| Compound | Space group | Method | Remark | Result | lab value |
|---|---|---|---|---|---|
| glassy B–Mg–O–N (25.4 at.% B, 22.5 at.% Mg, 35.5 at.% O and 16.7 at.% N) | - | r²SCAN+rVV10 | a learned potential made the glass | longitudinal acoustic velocity 7.22 km/s; shear wave velocity 3.86 km/s | - |
| CaNi3AlB | No. 191 | DFT (r2SCAN) | - | unsigned quadrupole coupling constant (QCC) of Al 9.09 MHz; highest Al NQR frequency 2.73 MHz; Vzz at the B nucleus -0.07 ×10²¹ V/m²; asymmetry parameter of the electric field gradient at B 0.00; unsigned quadrupole coupling constant (QCC) of B 0.069 MHz; highest B NQR frequency 0.034 MHz | - |
| Yb2BiTe | R-3m | DFT (r2SCAN) | doubtful: it relaxed to a cell whose proportions differ from the given one's by over 8% | lowest ω_opt(Γ) (< 0 if imaginary) 68.42 1/cm | - |
| Ba6In2O | No. 225 | DFT (r2SCAN) | metallic, and in good metals electrons carry most of the heat | ratio of bulk modulus to shear modulus 1.95; longitudinal sound velocity 2.68 km/s; transverse speed of sound 1.48 km/s; average acoustic velocity 1.65 km/s; TD 144 K; κL,min 0.27 W/mK | - |
| Mg8Ti3TaCO7N4 | No. 156 | DFT (r2SCAN) | - | magnetic moment 0.00 Bohr magnetons per atom | - |
| Cs2NaUCl6 | Fm-3m | r²SCAN+U | - | formation energy from the elements -2.28 eV atom⁻¹ | formation enthalpy = -2200 kJ/mol (298.15 K, solution calorimetry) |
| Tl2CaPbBr6 | P21/c | r²SCAN+rVV10 | - | calculated direct band gap with SOC 3.13 eV | - |
| Cs2KVOF5 | No. 107 | r²SCAN+U | - | electron DOS mass mde 7.0 mₑ; electron effective density of states (Nc) at 300 K 4.6e+20 per cm³; spacing of the two lowest conduction bands in the spin channel of the CBM 0.00 eV; energy separation to the opposite-spin conduction band minimum 0.78 eV; hole effective mass 47 mₑ; mdh* 19 mₑ | - |
| SrSnTe2 | No. 8 | TASK | - | direction-averaged hole mass mh (harmonic mean) 0.182 mₑ | - |
| Sr3W5N12 | No. 230 | DFT (r2SCAN) | - | unsigned quadrupole coupling constant (QCC) of N 0.362 MHz; highest N NQR frequency 0.317 MHz | - |
| KCu2ICl2 | P21/m | hybrid DFT (HSE06) | - | calculated bandgap 3.53 eV | - |
| PNF2 | No. 36 | r²SCAN+rVV10 | - | B0 18 GPa | - |